Values from experiment

Ba2CoGe2O7 (tetragonal, isostructural to Ba2CuGe2O7, P-421m, 24 atoms per cell, single crystal, 10 K, neutron diffraction) | experimental | conventional cell volume 392 Å³
V5Ge3 (I4/mcm, Z = 4, polycrystal, powder X-ray diffraction) | experimental | conventional cell volume 443 Å³